Calculated properties

PBEsol, quasi-harmonic to first order, at constant pressure gives tetragonal NaTmTl₄Pb₂ in #139 a heat capacity at constant pressure at 300 K by PBEsol of 209.6 J/(mol K).
PBEsol, quasi-harmonic to first order, at constant pressure, with the electrons' part, if any gives TiRh5Ir4 in R-3m a heat capacity at constant pressure at 300 K by PBEsol of 246 J/(mol K).
PBEsol, quasi-harmonic to first order, at constant pressure, with the electrons' part, if any gives tetragonal SrAu₄In₂ in #139 a heat capacity at constant pressure at 300 K by PBEsol of 185.5 J/(mol K).
PBEsol, quasi-harmonic to first order, at constant pressure gives ε-ZrH2 in I4/mmm a heat capacity at constant pressure at 300 K by PBEsol of 30.6 J/(mol K). Experiment gives ZrH2 (I4/mmm) a heat capacity of 30.99 J/(mol K) (298.15 K, evaluated compilation).
PBEsol, quasi-harmonic to first order, at constant pressure predicts that VRuRhZn in P4/nmm has a heat capacity at constant pressure at 300 K by PBEsol of 94.8 J/(mol K).
PBEsol, quasi-harmonic to first order, at constant pressure gives tetragonal Na₂TmTl₅ in #123 a heat capacity at constant pressure at 300 K by PBEsol of 209.6 J/(mol K).
PBEsol, quasi-harmonic to first order, at constant pressure, with the electrons' part, if any gives cubic DyCu₄In in #216 a heat capacity at constant pressure at 300 K by PBEsol of 147.6 J/(mol K).
PBEsol, quasi-harmonic to first order, at constant pressure, with the electrons' part, if any predicts that hexagonal Lu₃Pd₃SbAs₂ in #189 has a heat capacity at constant pressure at 300 K by PBEsol of 223.2 J/(mol K).
PBEsol, quasi-harmonic to first order, at constant pressure, with the electrons' part, if any gives trigonal LiCu₂Zn₂Ga in #164 a heat capacity at constant pressure at 300 K by PBEsol of 144.6 J/(mol K).
PBEsol, quasi-harmonic to first order, at constant pressure, with the electrons' part, if any predicts that tetragonal Li₄Br₃Cl in #121 has a heat capacity at constant pressure at 300 K by PBEsol of 184.8 J/(mol K).
PBEsol, quasi-harmonic to first order, at constant pressure gives hexagonal Ca₃Au₃PbAs₂ in #189 a heat capacity at constant pressure at 300 K by PBEsol of 225.9 J/(mol K).
PBEsol, quasi-harmonic to first order, at constant pressure gives fluorite-type NbH2 in Fm-3m a heat capacity at constant pressure at 300 K by PBEsol of 29.4 J/(mol K).
PBEsol, quasi-harmonic to first order, at constant pressure predicts that tetragonal SrMoO₄ in #81 has a heat capacity at constant pressure at 300 K by PBEsol of 117.0 J/(mol K). Experimentally, SrMoO4 (I41/a) has a heat capacity of 116.2 J/(mol K) (300 K).
PBEsol, quasi-harmonic to first order, at constant pressure, with the electrons' part, if any gives Nb₅Si₃C Nowotny phase a heat capacity at constant pressure at 300 K by PBEsol of 195.3 J/(mol K).
PBEsol, quasi-harmonic to first order, at constant pressure, with the electrons' part, if any predicts that Ag2Al in Pnma has a heat capacity at constant pressure at 300 K by PBEsol of 75.0 J/(mol K). Experiment gives Ag2Al (P63/mmc) a heat capacity of 75.3 J/(mol K) (298 K).
PBEsol, quasi-harmonic to first order, at constant pressure, with the electrons' part, if any gives trigonal Zr₃Nb₆Ge₂C₇ in #164 a heat capacity at constant pressure at 300 K by PBEsol of 358 J/(mol K).
PBEsol, quasi-harmonic to first order, at constant pressure, with the electrons' part, if any gives NaMgTlPb in F-43m a heat capacity at constant pressure at 300 K by PBEsol of 102.8 J/(mol K).
PBEsol, quasi-harmonic to first order, at constant pressure, with the electrons' part, if any predicts that tetragonal Mg₂Ir₅B₂As in #127 has a heat capacity at constant pressure at 300 K by PBEsol of 223 J/(mol K).
PBEsol, quasi-harmonic to first order, at constant pressure predicts that rhombohedral YThSbP in #160 has a heat capacity at constant pressure at 300 K by PBEsol of 96.8 J/(mol K).
PBEsol, quasi-harmonic to first order, at constant pressure predicts that tetragonal Be₄B in #129 has a heat capacity at constant pressure at 300 K by PBEsol of 78.0 J/(mol K).
PBEsol, quasi-harmonic to first order, at constant pressure predicts that hexagonal LiCuAl in #189 has a heat capacity at constant pressure at 300 K by PBEsol of 68.1 J/(mol K).
PBEsol, quasi-harmonic to first order, at constant pressure gives orthorhombic V₃RuP₄ in #64 a heat capacity at constant pressure at 300 K by PBEsol of 175.2 J/(mol K).
PBEsol, quasi-harmonic to first order, at constant pressure, with the electrons' part, if any predicts that orthorhombic YHgTlPb in #47 has a heat capacity at constant pressure at 300 K by PBEsol of 104.0 J/(mol K).
PBEsol, quasi-harmonic to first order, at constant pressure, with the electrons' part, if any gives Al2CO in Pna21 a heat capacity at constant pressure at 300 K by PBEsol of 67.6 J/(mol K).
PBEsol, quasi-harmonic to first order, at constant pressure, with the electrons' part, if any gives K2NiF4-type Rb₂MgF₄ in #139 a heat capacity at constant pressure at 300 K by PBEsol of 163.1 J/(mol K).
PBEsol, quasi-harmonic to first order, at constant pressure, with the electrons' part, if any predicts that CaSn3 in Pm-3m has a heat capacity at constant pressure at 300 K by PBEsol of 102.4 J/(mol K).
PBEsol, quasi-harmonic to first order, at constant pressure, with the electrons' part, if any predicts that tetragonal NaMgSb in #129 has a heat capacity at constant pressure at 300 K by PBEsol of 73.8 J/(mol K).
PBEsol, quasi-harmonic to first order, at constant pressure, with the electrons' part, if any predicts that rhombohedral CaZrN₂ in #166 has a heat capacity at constant pressure at 300 K by PBEsol of 80.8 J/(mol K).
PBEsol, quasi-harmonic to first order, at constant pressure gives cubic BeAlB in #216 a heat capacity at constant pressure at 300 K by PBEsol of 51.0 J/(mol K).
PBEsol, quasi-harmonic to first order, at constant pressure, with the electrons' part, if any gives hexagonal TmHg₃ in #194 a heat capacity at constant pressure at 300 K by PBEsol of 105.2 J/(mol K).
PBEsol, quasi-harmonic to first order, at constant pressure, with the electrons' part, if any predicts that LaYRu4B4 in F222 has a heat capacity at constant pressure at 300 K by PBEsol of 206 J/(mol K).
PBEsol, quasi-harmonic to first order, at constant pressure, with the electrons' part, if any gives Li5Cu3S4 in Pm a heat capacity at constant pressure at 300 K by PBEsol of 278 J/(mol K).